Simulation summary

| formula | symmetry | system | theory | remark | result | observed |
|---|---|---|---|---|---|---|
| KPuSnS3 | P2_1/m, monoclinic | - | r2SCAN+rVV10 | - | nearest-neighbour bond length d(Sn–S) 2.55 Å; nearest-neighbour bond length d(Pu–S) 2.76 Å; nearest-neighbour bond length d(K–S) 3.19 Å | - |
| La4Pt | P2/m, monoclinic | - | PBEsol | - | lowest Γ-point phonon frequency excluding acoustic modes (imaginary reported as negative) 26.13 cm⁻¹ | - |
| NiPtSi2 | P2_1/m, monoclinic | evaluated at temperature T = 600 K | r2SCAN | metallic, and in good metals electrons carry most of the heat; by r2SCAN, their part is 34 W/(m K) at 300 K; the lattice part leaves out scattering by electrons, so may be too high | κ_lat 2.7 W/(m K); κL (isotopically pure) 2.7 W/(m K); lattice thermal conductivity κL for 100 nm grains 2.0 W/(m K); phonon thermal diffusivity Dph 0.91 mm²/s; isochoric heat capacity Cv 2.97 MJ/(m³ K); heat-capacity-weighted anharmonic phonon linewidth as a percentage of frequency 3.8 | - |
| P-3m1 Co2AlSi2(01-11) on Ima2 Ba2In2O5(100) | - | - | r2SCAN+rVV10 | - | shortest film–substrate distance 1.61 Å | - |
| SrWO4 | P4/nbm, tetragonal | - | r2SCAN | - | static k value 9.2 | SrWO4 (I41/a): static permittivity = 8.6 (powder, microwave permittivity measurement) |
| YMnRuGe2 | I-4m2 | - | r2SCAN | - | average volume per atom 17.4 Å³ per atom | - |
| C7H4FeN3O2S2 | P-1, triclinic | - | r2SCAN+rVV10 | - | formation energy relative to the convex hull 427 meV/atom; E_coh 5.00 eV atom⁻¹; crystallographic density Dx 1.99 g cm⁻³ | - |
| NpBr3 | P6_3/m, hexagonal | - | r2SCAN+rVV10 | - | vib. free energy (50 K) 19 meV/atom; vib. free energy (100 K) 12 meV/atom; vib. free energy (200 K) -17 meV/atom; vib. free energy (298 K) -57 meV/atom; vib. free energy (600 K) -224 meV/atom; vib. free energy (1000 K) -506 meV/atom | - |
| half-Heusler YPdSb | - | - | r2SCAN + spin-orbit coupling | The undoped crystal's own electrons and holes change the coefficient by 10 μV/K or more up to 10¹⁸ per cm³ at 300 K, up to 10¹⁹ at 600 K and up to 10²⁰ at 900 K, and the second set's often at heavier doping and lower temperature too. Those values hang on the gap, and on giving electrons and holes the same relaxation time. HSE06 gives these bands a gap of 0.34 eV | intrinsic conductivity per unit relaxation time (σ/τ) at T = 300 K 0.077 ×10¹⁸ per Ω m s; intrinsic conductivity per unit relaxation time (σ/τ) at T = 600 K 1.3 ×10¹⁸ per Ω m s; intrinsic conductivity per unit relaxation time (σ/τ) at T = 900 K 4.3 ×10¹⁸ per Ω m s | - |
| LaBi3S6(10-2) surface | P2_1/m, monoclinic | - | r2SCAN+rVV10 | perhaps lowered by a distortion | γ_surf 0.48 J/m^2 | - |
| NiAs-type MgSe | P63/mmc | - | HSE06 | - | calculated minimum direct energy gap 3.38 eV; calculated band gap with SOC 3.21 eV; calculated min. direct gap (incl. SOC) 3.24 eV | MgSe (zinc blende, F-43m): band gap = 4.05 eV (300 K); MgSe (zincblende, F-43m): band gap = 4.0 eV |
| SrGa2Sb2O7 | R32, rhombohedral | holes | HSE06 + spin-orbit coupling | - | peak thermoelectric power factor per relaxation time at 300 K for a thermopower magnitude of 100 μV/K or more 6.1 ×10¹⁰ W/(m K² s) | - |
| Ca2PdO4 | Pbam, orthorhombic | Ca(Pd) | r2SCAN with HSE06 band edges | further charges may be stable | ZPL energy for electron capture by the -1 charge state 1.68 eV; Franck–Condon relaxation energy on electron trapping by the -1 charge state 0.38 eV; avg. phonon energy (e⁻ capture at q = -1) 61 meV; S (Huang–Rhys, lower bound) for e⁻ capture at q = -1 6.2; classical nonradiative multiphonon (NMP) barrier for electron capture in charge state -1 1.10 eV; photoluminescence peak energy for radiative recombination of a conduction-band electron with the defect in charge state -1 1.29 eV | - |
| CsCl-type ZrRu | - | - | anisotropic Eliashberg theory in r2SCAN | - | r2SCAN superconducting critical temperature from the anisotropic Eliashberg equations with any spin–orbit coupling (SOC) correction applied 0.0 K | - |
| hexagonal Tl(10-10)/hexagonal InN(10-10) | - | - | r2SCAN+rVV10 | - | shortest film–substrate distance 2.34 Å; interface dipole potential -1.08 eV | - |
| hexagonal CaIn2P2(0001) on a tetragonal BaS3(100) substrate, fit 2 | - | - | r2SCAN+rVV10 with HSE06 band edges | - | valence band offset ΔEv (positive if lower in the substrate) 2.04 eV; conduction band offset ΔEc (positive if lower in the substrate) 0.731 eV | - |
| ZnTe | F-43m | interstitial Zn | r2SCAN+rVV10 with HSE06 band edges | - | (2+/+) defect level above the top of the valence band 0.94 eV; (2+/+) defect level below the bottom of the conduction band 1.38 eV; (+/0) defect level above the top of the valence band 1.19 eV; (+/0) defect level below the bottom of the conduction band 1.13 eV | - |
| BiAsTeSe2 | R3m, rhombohedral | holes | r2SCAN + spin-orbit coupling | The undoped crystal's own electrons and holes change the coefficient by 10 μV/K or more up to 10¹⁸ per cm³ at 300 K, up to 10¹⁹ at 600 K and up to 10²⁰ at 900 K, and the second set's often at heavier doping and lower temperature too. Those values, of which some even have their sign reversed, hang on the gap, and on giving electrons and holes the same relaxation time. r2SCAN usually makes a gap too narrow. HSE06 gives these bands a gap of 0.24 eV | Seebeck coefficient at 600 K and a carrier concentration of 1e+19 cm⁻³ 274 uV/K; Seebeck coefficient at 600 K and a carrier concentration of 1e+20 cm⁻³ 228 uV/K; Seebeck coefficient at 600 K and a carrier concentration of 1e+21 cm⁻³ 86 uV/K | - |
| La2CuPdO6 | R-3, rhombohedral | - | r2SCAN | - | average volume per atom 12.2 Å³ per atom | - |
| Mg2FeWO6 | P1, triclinic | - | r2SCAN+U | - | formation energy relative to the convex hull 30 meV/atom; crystallographic density Dx 5.96 g cm⁻³ | - |
| La2Cu4ZnSn | P-3m1, trigonal | - | r2SCAN | - | ħω_p 3.87 eV; r.m.s. Fermi speed 4.13 ×10⁵ m/s; figure of merit ρ0λ 15.8 ×10⁻¹⁶ Ω m²; lowest Drude plasma frequency 2.63 eV; largest intraband plasma frequency 4.36 eV; ρλ product along the best axis 13.1 ×10⁻¹⁶ Ω m² | - |
| Ba3SiO5 | I4/mcm, tetragonal | neutral Vac(Si), silicon chemical potential at its upper limit | r2SCAN | - | change in total magnetization 0.0 μB | - |
| Ag2Zn(CO3)2 | C2/m, monoclinic | - | HSE06 | - | calculated minimum direct energy gap 3.55 eV; calculated band gap with SOC 3.10 eV | - |
| Y3S2 | R-3m | - | r2SCAN | - | maximum on-site magnetic moment 0.18 μB; Js 0.11 T; magnitude of the spin polarisation P at the Fermi energy 10 %; min(E_non-FM) − EFM 15 meV per magnetic atom | - |